Simulation summary

crystal	symmetry	system	functional	remark	result	experiment
As2 C2 F12 N2 Te4	P2_1/c, no. 14	-	r2SCAN+D4	-	atomic volume 18.5 Å³/atom	-
Ag1 Br6 Mn1 Tl2	R-3, no. 148	-	r2SCAN+U+rVV10	-	net magnetization 0.16 T; spin polarization at E_F 100 %	-
Cr1 S6 Zr3	R-3, no. 148	-	r²SCAN	metallic, and in good metals electrons carry most of the heat	K/G 1.34; longitudinal acoustic velocity 5.22 km/s; transverse acoustic velocity 3.19 km/s; mean sound speed 3.52 km/s; θ_D 383 K; minimal lattice thermal conductivity (k_min) 0.86 W/m·K	-
B2 Co2 Er1	I4/mmm, no. 139	(0 0 1) facet, top layer a half layer of Er, then B	r²SCAN	-	E_vac − E_F 2.03 eV	-
K2 Np1 O6	C2/m, no. 12	-	r²SCAN	-	electron effective mass for density of states calculations 12 m_0; N_c at 300 K 1e+21 per cm³; gap to the next-higher conduction band in the same spin channel 0.54 eV; exchange splitting between the conduction band minima of the two spin channels 0.60 eV; hole effective mass m_h* 3.8 m_0; density of states effective mass of holes 4.8 m_0	-
As2 Ru3 Ti2	R3m, no. 160	-	r2SCAN with spin–orbit coupling	The undoped crystal's own electrons and holes change the coefficient by 10 μV/K or more up to 10¹⁸ per cm³ at 600 K and up to 10¹⁹ at 900 K, and the second set's often at heavier doping and lower temperature too. Those values hang on the gap, and on giving electrons and holes the same relaxation time. r2SCAN usually makes a gap too narrow. HSE06 gives these bands a gap of 0.86 eV	intrinsic thermopower at 300 K with a scattering rate proportional to the density of states 783 uV/K; intrinsic thermopower at 600 K with a scattering rate proportional to the density of states 410 uV/K; intrinsic thermopower at 900 K with a scattering rate proportional to the density of states 293 uV/K	-
Cs5 Fe1 O5 Rb1 Zn1	Cm, no. 8	-	r2SCAN+U shifted to the HSE06 gap	-	computed absorption onset relative to the band gap 0.69 eV; optical absorption edge at 10 μm⁻¹ (direct transitions only) 3.61 eV; absorption coefficient at 589 nm from direct transitions 0.00 per μm; photovoltaic efficiency limit of a 0.5 μm film from direct optical transitions 4.7 %	-
SmOF	R-3m	-	GGA-PBEsol	-	N(E) within ~0.2 eV of E_F 2.122 states/eV per atom; spin polarization near E_F 100 %; maximum local spin moment 4.996 Bohr magnetons	-
MnNiSe2O8	P-3m1	-	HSE12s	not the ground state	direction-averaged hole mass m_h (harmonic mean) 1.667 m_0; Voigt–Reuss–Hill shear modulus 35.57 GPa; polycrystalline Young's modulus (Hill) 94.87 GPa; single-crystal elastic constant C11 188.3 GPa; single-crystal elastic constant C12 91.38 GPa; single-crystal elastic constant C13 57.27 GPa	-
SnGe3O4	P1	+1.5% biaxial strain in the (001) plane	DFT-LDA	-	atomic volume 15.7 Å³/atom	-
Au1 Sn1 Te3 Y1	P2_1/m, no. 11	-	r2SCAN+rVV10	-	ΔE(VB1–VB2) 0.17 eV	-
La1 O6 Sb1 Ti1	P-31c, no. 163	-	r2SCAN shifted to the HSE06 gap	-	refractive index n (λ → ∞) 1.99; high-frequency dielectric constant 3.95; refractive index at a wavelength of 589 nm 2.03; Δn (long-wavelength limit) 0.064; refractive-index anisotropy at 589 nm 0.070; Abbe number V_d 32	-
Sr2PtAu3Al4	P-4m2	-	r²SCAN	-	Sr 4d PDOS at E_F (states/eV/Sr atom) 0.58; Pt 5d PDOS at E_F (states/eV/Pt atom) 0.28; Au 5d PDOS at E_F (states/eV/Au atom) 0.094; Al 3p PDOS at E_F (states/eV/Al atom) 0.55	-
BaBi2Nb2O9	I4/mmm	-	r²SCAN	-	computed bandgap energy 1.90 eV	band gap 3.3 eV (powder, UV-visible absorption edge)
Rb3LiU3Se8	R-3m	-	r2SCAN+rVV10	-	VB effective density of states at 300 K 3.7e+20 per cm³; separation of the two highest valence bands in the VBM spin channel 0.00 eV; energy spacing ΔE between the α- and β-spin valence-band tops 0.98 eV	-
Mn-B amorphous alloy (29 at.% B, balance Mn)	-	-	r²SCAN	a learned potential made the glass	mass density (ρ) 6.233 g/cm3; mean coordination number (MCN) 11.93; average bond length 2.497 angstrom; formation energy per atom 0.025 eV per atom	-